Computed values

RhInBi (F-43m) was studied in r2SCAN, where its L* (CIELAB colour) equals 82, its CIELAB a* equals -6, its CIELAB b* equals 1 and its chroma C* equals 6. Within HSE06, HfPdCu4 (F-43m, cubic) is found to have a bulk modulus B0 of 155 GPa. Within r²SCAN + SOC, holes in Li2ZnGeS4 (Pc, monoclinic) is found to have a thermoelectric power at 300 K and a carrier density of 1e+18 cm⁻³ of 555 uV/K, a thermoelectric power at 300 K and a carrier density of 1e+19 cm⁻³ of 360 uV/K, a thermoelectric power at 300 K and a carrier density of 1e+20 cm⁻³ of 192 uV/K and a thermoelectric power at 300 K and a carrier density of 1e+21 cm⁻³ of 85 uV/K. Cu2Ga2Te3Se (C2) was studied in r²SCAN + SOC (remark: The undoped crystal's own electrons and holes change the coefficient by 10 μV/K or more up to 10¹⁹ per cm³ at 900 K, and the second set's often at heavier doping and lower temperature too. Those values hang on the gap, and on giving electrons and holes the same relaxation time. r2SCAN usually makes a gap too narrow. HSE06 gives these bands a gap of 1.19 eV), where its intrinsic carrier density at 300 K equals 3e+13 per cm³, its intrinsic carrier density at 600 K equals 3.9e+16 per cm³ and its intrinsic carrier density at 900 K equals 7.3e+17 per cm³. Within r2SCAN, Y5Mg4Ag (P4/mmm, tetragonal) is found to have a principal component of the electric field gradient at the silver site of -3.41 ×10²¹ V/m² and an electric field gradient asymmetry η at the silver nucleus of 0.00. Within r2SCAN, BaSr2Zn (P4mm, tetragonal) is found to have a cohesive energy of the solid of 1.86 eV/atom and a D_calc of 3.54 g/cm³. Within r²SCAN with HSE06 band edges, a Sb_Sn center in chalcopyrite zinc tin nitride (I-42d, tetragonal) (host decomposition products as atomic reservoirs) (remark: further charges may be stable) is found to have a defect formation energy of the +1 charge state for EF at the valence band edge of -0.53 eV and a defect formation energy of the 0 charge state for EF at the valence band edge of 0.64 eV. A V_Cu^{×} center in Co4NiCu (R3, rhombohedral) (periodic cell with 24 atoms) was studied in PBEsol, where its DOS within ~0.4 eV of EF equals 1.081 states/eV per atom, its spin polarization near EF equals -64.33 %, its net μ_spin per cell equals 29.03 Bohr magnetons and its maximum atom-resolved spin moment equals 1.736 Bohr magnetons. Mn7SnN2 (P4/mmm) was studied in r2SCAN, where its resistivity × MFP, worst axis equals 19.4 ×10⁻¹⁶ Ω m² and its transport spin polarization equals 3 %. Within r2SCAN, Ac2BiIrO8 (P-1, triclinic) (remark: without LO-TO splitting) is found to have a top zone-centre optical mode of 676 cm-1. Within r²SCAN+rVV10, Cs2Sr3Cl8 (C2/m) is found to have a principal component of the electric field gradient at the cesium site of -3.70 ×10²¹ V/m², an electric field gradient asymmetry η at the cesium nucleus of 0.30, a magnitude of the Cs quadrupole coupling constant of 0.307 MHz and a max. NQR freq. (Cs) of 0.065 MHz. La4AsPTe2 (P2/m, monoclinic) was studied in r²SCAN+rVV10, where its centroid of the occupied Te 5p PDOS (EF = 0) equals -3.57 eV. Pt2Ag3Au3 (Immm) was studied in r2SCAN, where its width of the hyperbolic region equals 0.00 eV and its average interband contribution to Im(ε) in the 800–2500 nm range equals 29. AgP2 (silver diphosphide) (C2/m, monoclinic) was studied in r2SCAN, where its cell volume per atom equals 18.2 Å³ per atom. In experiments on AgP2 (P21/c), the volume is 18.76 Å³/atom (diffraction). Within r2SCAN, the 121Sb Mössbauer spectrum of Mg2Ni3Sb (R-3m) is found to have an antimony isomer shift referenced to InSb of 2.70 mm/s, a Sb quadrupole interaction eQV_zz of 5.10 mm/s, a principal component of the electric field gradient at the antimony site of -11.6 ×10²¹ V/m² and an electric field gradient asymmetry η at the antimony nucleus of 0.00. Pt5Ge2 (P4/mmm, tetragonal) was studied in r2SCAN, where its imaginary part of the dielectric constant due to interband transitions at 3 eV equals 17 and its imaginary part of the dielectric constant due to interband transitions at 5 eV equals 7.8. A N_S center in Ba2SeS (R-3m, rhombohedral) was studied in HSE06, where its transition level ε(-1/0) measured from the VBM equals 1.93 eV and its transition level ε(-1/0) measured down from the CBM equals 0.98 eV. Within r2SCAN, V4CAs2N (P-3m1, trigonal) is found to have a NN V–N separation of 2.05 Å, a NN V–C separation of 2.07 Å and a NN V–As separation of 2.55 Å. A N_O center in β-vanadium pentoxide (P2_1/m, monoclinic) (Wyckoff 2e, x = 0.44, y = 0.25, z = 0.32) was studied in HSE06 (remark: further charges may be stable), where its transition level ε(+2/+3) measured from the VBM equals 1.26 eV, its transition level ε(+2/+3) measured down from the CBM equals 1.63 eV, its transition level ε(-1/+2) measured from the VBM equals 1.80 eV and its transition level ε(-1/+2) measured down from the CBM equals 1.09 eV. MnV2O6 (manganese metavanadate) (C2/c, monoclinic) was studied in r²SCAN+U and HSE06, where its static dielectric constant equals 8.7. the Cu2GaBS4(101) surface (I-4, tetragonal) (S-terminated, with B, S and Ga beneath, from the bulk band edges) was studied in r2SCAN, where its E_vac − E_VBM equals 5.66 eV. Ba2MgMo4O10(SeO3)4 (P1) was studied in r²SCAN+U, where its NN Se–O separation equals 1.67 Å, its NN Mo–O separation equals 1.70 Å, its NN Mg–O separation equals 1.96 Å and its NN Ba–O separation equals 2.59 Å. Within r2SCAN, Ba3Zn3(TeO6)(PO4)2 (P321, trigonal) is found to have a Ba RMS displacement per axis at 0 K of 0.038 Å, a Zn RMS displacement per axis at 0 K of 0.044 Å, a P RMS displacement per axis at 0 K of 0.041 Å, a Te RMS displacement per axis at 0 K of 0.032 Å and an O RMS displacement per axis at 0 K of 0.062 Å. Within r2SCAN, BaCaPd2P2 (P-3m1, trigonal) is found to have a L* (CIELAB colour) of 70, a CIELAB a* of 14, a CIELAB b* of 1 and a chroma C* of 14. the P4_12_12 SiO2(100)/F-43m ZnSe(110) interface was studied in r²SCAN+rVV10, where its shortest nearest-neighbor distance across the interface equals 1.84 Å. FrK2Ag3P2 (R-3m, rhombohedral) was studied in r²SCAN+rVV10, where its ΔE(VB1–VB2) equals 0.00 eV. Within r²SCAN+rVV10, RbBiCl14 (P1, triclinic) is found to have a Bader volume averaged over Rb sites of 28.9 Å^3, a Bader volume averaged over Bi sites of 22.3 Å^3 and a Bader volume averaged over Cl sites of 28.9 Å^3. KCaPu2Br8 (P2/m, monoclinic) was studied in r²SCAN+rVV10, where its NN Ca–Br separation equals 2.86 Å, its NN Pu–Br separation equals 2.91 Å and its NN K–Br separation equals 3.16 Å. Sc3Ir2PdSn3 (P-62m, hexagonal) was studied in PBEsol + SOC, where its energy of the highest-frequency phonon mode equals 36 meV. Within HSE06 + SOC, Ca2InN (Cmcm, orthorhombic) is found to have a conductivity-to-relaxation-time ratio (undoped, c direction, 300 K) of 130 ×10¹⁸ per Ω m s, a conductivity-to-relaxation-time ratio (undoped, c direction, 600 K) of 130 ×10¹⁸ per Ω m s and a conductivity-to-relaxation-time ratio (undoped, c direction, 900 K) of 130 ×10¹⁸ per Ω m s. Within r²SCAN+rVV10, TaPCl10 (P-1, triclinic) is found to have a theoretical minimum vertical band gap in the presence of SOC of 3.01 eV. Dilute-limit Mg incorporation in CaPdIn2 (Cmcm, orthorhombic) was studied in r2SCAN (remark: it replaces In), where its solution energy E_sol at solute saturation equals 0.05 eV and its solute relaxation volume equals 0.1 Å³ per solute atom.